compound & symmetry & measured & functional & lattice constant a [Å] & lattice constant c [Å] & density [g/cm³] & mean distance to the nearest neighbour [Å] & shortest distance from Sb to its first shell of neighbours [Å] & longest distance from Sb to its first shell of neighbours [Å] \\
\hline
CaMg$_{2}$Sb$_{2}$ & P-3m1 & a = 4.649, c = 7.561 Å (polycrystal, powder X-ray diffraction), density 3.95 g/cm³ (Al2CaSi2 type, direct density measurement) & PBEsol & 4.643 & 7.464 & 3.959 & 2.920 & 2.843 & 3.230 \\